DFT results

Formula & Space group & Case & Method & Remark & Result & experiment \\
\hline
MgTi₃Pd₁₂ intermetallic & P4/mmm & - & r²SCAN & - & volume-normalized absorption cross section of a small nanosphere in water (400–700 nm) 8.8 μm²/μm³; volume-normalized absorption cross section of a small nanosphere in water (700–1350 nm) 2.0 μm²/μm³ & - \\
Cu5Zn2Ge & I4/mmm & - & r2SCAN with the coupling to phonons & - & γ (r2SCAN) 6.15 mJ/(mol K²) & - \\
Ti₂NbBi intermetallic & P4/mmm & - & r²SCAN & - & principal EFG component V_zz at the Ti site -7.42 ×10²¹ V/m²; (V_xx − V_yy)/V_zz at the Ti site 0.14; Ti quadrupolar coupling constant C_Q (absolute value) 44.3 MHz; highest-frequency Ti NQR line 9.48 MHz; principal EFG component V_zz at the Nb site -11.6 ×10²¹ V/m²; (V_xx − V_yy)/V_zz at the Nb site 0.00 & - \\
CuCrO₂ (cuprous chromite) & P6₃/mmc & - & r2SCAN+U & - & elastic stiffness C11 241 GPa; elastic stiffness C12 82.2 GPa; elastic stiffness C13 135 GPa; elastic stiffness C33 495 GPa; elastic stiffness C44 31.8 GPa & - \\
Mg5CuZn4 & P4/mmm & neutral Mg vacancy (site 3 of 3), 40-atom cell & HSE & - & average DOS within approximately ±0.4 eV of the Fermi level 0.270 states/eV per atom & - \\
TiTa2S6 & C2/m & - & r2SCAN+rVV10 & - & λ at the reflectance dip 390 nm; reflectivity at the bottom of the spectral dip 18 % & - \\
C₂CrFeNa₆O₁₄Si₂ & Pm & shear strain of +2.25% between the [010] and [100] directions & HSE & not the ground state & calculated energy band gap 3.66 eV & - \\
TiPdPtGa intermetallic & F-43m & - & r²SCAN & - & average net Bader charge per Ti atom 1.58 e; average net Bader charge per Pd atom -0.69 e; average net Bader charge per Pt atom -1.37 e; average net Bader charge per Ga atom 0.49 e & - \\
Y3CuO6 & P-1 & - & r²SCAN & - & high-frequency edge of the phonon DOS 674 1/cm; maximum longitudinal phonon frequency at the Gamma point 674 1/cm; average phonon wavenumber 337 1/cm; Debye temperature from the mean phonon frequency 646 K; largest gap in the phonon spectrum 0 1/cm; E_ZPE 62.6 meV atom⁻¹ & - \\
hexagonal Pd₂Si(0001)/hexagonal MoS₂(0001) Schottky contact & - & - & r2SCAN+rVV10 with HSE06 band edges & this method failed a lab check: a barrier's change between two metals on one substrate & E_c − E_F at the interface 0.48 eV; E_F − E_v at the interface 0.96 eV & - \\
iron aluminum silicide (Fe₄Al₃Si) & I4/mmm & - & r²SCAN & - & bulk modulus K 102 GPa & - \\
Sc2Rh5GaB2 & P4/mbm & (210) surface, ending in Rh2B2 over Rh & r²SCAN & - & workfunction 4.76 eV & - \\
Nb2CSb & R-3m & (11-20) surface, 11.4 Å film & DFT-LDA & doubtful: it includes the strain energy of another functional's geometry & γ_surf 2.30 J/m^2 & - \\
La4Y3MgTe8 & R-3m & - & r2SCAN+rVV10 & - & E_f -1.60 eV atom⁻¹ & - \\
Cr₈LaO₄₈Sc₇Te₈ & P-1 & - & r2SCAN+U & - & largest site-resolved magnetic moment 2.40 μ_B; magnetic polarization J 0.00 T; energy gain of the FM state over the most stable alternative spin configuration -6 meV per magnetic atom & - \\
strontium niobium arsenide (SrNb₂As₂) & I4/mmm & - & r²SCAN & - & ħω_p (intraband, unscreened) 3.88 eV; smallest principal value of unscreened ħω_p 2.18 eV; lowest plasmon frequency 16.62 eV; α_s (opaque sample) 54 %; luminous transmittance of a 10 nm thick film 29 %; hyperbolic bandwidth 0.36 eV & - \\
Ti7Zn2In3 & Fmmm & - & r²SCAN & - & NN Ti–Zn separation 2.78 Å; NN Zn–In separation 2.85 Å; closest Ti–Ti contact distance 2.87 Å; NN Ti–In separation 2.88 Å & - \\
monoclinic hafnium oxide & P2₁/c & Sn substitutional on Hf neighboring a Zr substitutional on Hf (Sn_Hf–Zr_Hf) & PBE0 & - & (0/2−) transition level above the valence band 4.91 eV & - \\
Pd₂CuAu₂ intermetallic & C2/m & - & r²SCAN & - & density of states at the Fermi energy including spin-orbit interaction 0.34 per eV per atom & - \\
yttrium copper oxide (Y₂Cu₂O₅) & Pna2₁ & - & HSE & - & calculated energy band gap 3.61 eV & - \\
CaCu₂Al₂ intermetallic & P4/nmm & (100) surface plane, 4.1 Å thin film & HSE & doubtful: it includes the strain energy of another functional's geometry & γ_surf 1.07 J/m^2 & - \\
CsFO₇P₂Si & P2₁ & hole transport & HSE06 with spin–orbit coupling & The holes are so heavy that they may hop rather than move in bands, which the calculation assumes & Seebeck coefficient α for a doping density of 1e+18/cm³ at 300 K 750 μV/K; Seebeck coefficient α for a doping density of 1e+19/cm³ at 300 K 551 μV/K; Seebeck coefficient α for a doping density of 1e+20/cm³ at 300 K 353 μV/K; Seebeck coefficient α for a doping density of 1e+21/cm³ at 300 K 158 μV/K & - \\
cobalt nickel germanide (CoNiGe) & Pnma & - & r²SCAN & - & ρ × λ (worst axis) 59.4 ×10⁻¹⁶ Ω m² & - \\
palladium platinum boride (PdPtB) & P2/m & - & r²SCAN & - & bulk modulus K 209 GPa & - \\
Sc6GeS4 & Cmcm & - & r²SCAN & - & ħω_p (intraband, unscreened) 2.23 eV; smallest principal value of unscreened ħω_p 1.78 eV; lowest plasmon frequency 18.67 eV; −ε_1/ε_2 at 633 nm 0.61; α_s (opaque sample) 45 %; luminous transmittance of a 10 nm thick film 51 % & - \\
O₁₆SiTi₇ & R-3 & - & r2SCANh & - & ε_∞ 7.27; lowest optical phonon frequency ω_opt(Γ) -246 1/cm; highest Γ-point phonon frequency including LO–TO splitting 794 1/cm & - \\
strontium magnesium selenide (SrMgSe₂) & R-3m & - & r2SCAN+rVV10 & - & 298 K rms displacement ⟨u_c²⟩^(1/2) of strontium atoms 0.101 Å; rms displacement of Sr perpendicular to c at 298 K 0.093 Å; 298 K rms displacement ⟨u_c²⟩^(1/2) of magnesium atoms 0.111 Å; rms displacement of Mg perpendicular to c at 298 K 0.117 Å; 298 K rms displacement ⟨u_c²⟩^(1/2) of selenium atoms 0.090 Å; rms displacement of Se perpendicular to c at 298 K 0.093 Å & - \\
TiNb₂Pt intermetallic & Ama2 & - & r²SCAN & metallic, and in good metals electrons carry most of the heat & electronic contribution to the thermal conductivity at 300 K (Wiedemann–Franz law) 17 W/(m·K); B/G ratio 2.05; longitudinal wave velocity 5.65 km/s; S-wave velocity V_S 3.07 km/s; mean acoustic wave velocity 3.43 km/s; Debye characteristic temperature 398 K; minimum lattice thermal conductivity 1.0 W/(m·K) & - \\
ordered BaTa₀.₅Nb₀.₅O₃ & Fm-3m & - & r2SCAN, from the optical spectrum & - & intraband plasma energy ħω_p 2.99 eV & - \\
SrMg2Ag3 & P6/mmm & - & r²SCAN & - & plasma energy 6.26 eV; root mean square (RMS) electron velocity on the Fermi surface 9.15 ×10⁵ m/s; resistivity–mean free path product (ρλ) 12.2 ×10⁻¹⁶ Ω m²; minimum plasma frequency 5.34 eV; Drude plasma energy (maximum over directions) 7.78 eV; product of resistivity and electron mean free path along the most favourable axis 8.07 ×10⁻¹⁶ Ω m² & - \\
chalcopyrite copper indium diselenide & I-42d & - & DFT-LDA & - & V/N 24.0 Å³ per atom & volume 24.26 Å³/atom (diffraction) \\
Ac₂CN₂S₂ & C2/m & absolute temperature 600 K & r²SCAN & - & lattice thermal conductivity κ_L in the a direction 3.7 W/(m·K); κ_ph ∥ b 3.0 W/(m·K); lattice thermal conductivity κ_l in the c direction 3.0 W/(m·K) & - \\